Zn2SnGeN4 in I-4 by hybrid DFT (HSE06) → calculated electronic band gap 2.08 eV
Ti5VAl2C4 in P3m1 by hybrid DFT (HSE06) → calculated electronic band gap 0.00 eV
NaSb3F10 in P63 by hybrid DFT (HSE06) → calculated electronic band gap 6.34 eV [experiment: optical gap 5.0 eV (at an unstated temperature)]
W2Re2S3Te5 in P3m1 by vdW-DF-cx → calculated electronic band gap 0.00 eV
Fe2NiZnN in P4/mmm by hybrid DFT (HSE06) → calculated electronic band gap 0.00 eV
SnCd4Se5 in I-4 by HSEsol → calculated electronic band gap 1.81 eV
RbAg2Cl3 in Immm by hybrid DFT (HSE06) → calculated electronic band gap 2.86 eV
KY2SbTe2 in P-3m1 by hybrid DFT (HSE06) → calculated electronic band gap 0.75 eV
RhAsSe in P213 by TM → calculated electronic band gap 1.02 eV
PaCu4Ag in F-43m by DFT (r2SCAN) → calculated electronic band gap 0.43 eV
Cu8Si in I4/mmm, (100)-oriented surface, d_slab = 15.0 Å by HSE12 → calculated electronic band gap 0.00 eV
MoNiPt6 in P4/mmm by DFT (r2SCAN) → calculated electronic band gap 0.00 eV